- orthorhombic Cd1 F6 Pd2 in Pmn21: r2SCAN volume 14.6 Å³ per atom
- monoclinic Bi1 Cl6 Tl1 (100) surface in C2/m: r2SCAN+rVV10 surface semilocal ionisation energy 7.80 eV, surface semilocal electron affinity 5.94 eV
- tetragonal Bi1 In2 Sb1 in P4mm: PBE+D3(BJ) volume 28.4 Å³ per atom
- rhombohedral Bi2 K1 O6 Sb1 in R3: r2SCAN density 6.97 g/cm³, energy above competing phases 25 meV/atom, cohesive energy 4.01 eV/atom
- cubic Br2 Pb1 in Fm-3m: optB86b-vdW volume 32.9 Å³ per atom [experiment: Br2 Pb1 (Pnma): volume = 30.34 Å³/atom (diffraction)]
- cubic Bi1 Hg1 Na1 in F-43m: PBEsol, harmonic lowest optical phonon at Γ (negative if imaginary) by PBEsol 85 cm⁻¹, highest phonon at Γ without the LO shift by PBEsol 151 cm⁻¹, lowest phonon among the waves that double the cell (negative if imaginary) by PBEsol 30 cm⁻¹, most imaginary phonon (negative, or 0 if there is none) by PBEsol 0 cm⁻¹, top of the phonon spectrum by PBEsol 163 cm⁻¹, mean phonon frequency by PBEsol 93 cm⁻¹
- rhombohedral B2 O1 Ti2 in R-3m: PBEsol resistivity at 300 K 14.7 μΩ cm
- trigonal F6 Hf1 Li2 in P-31m: rev-vdW-DF2 volume 11.1 Å³ per atom [experiment: volume = 11.06 Å³/atom (293 K, diffraction)]
- Sc2CuAl3 in R-3m: PBEsol volume 16.8 Å³ per atom
- tetragonal Ge1 O4 Si1 in I-4: PBEsol (remark: without LO-TO splitting) highest zone-center phonon frequency 997 cm⁻¹
- rhombohedral Fe2 Ge1 O6 Zn1 in R3: a switching path (energies and Berry phases in r2SCAN+U) ideal switching field 33.1 MV/cm
- orthorhombic As2 Cs1 Pd1 Tl1 in Cmcm: r2SCAN+rVV10 density 6.76 g/cm³, energy above competing phases 21 meV/atom, cohesive energy 3.15 eV/atom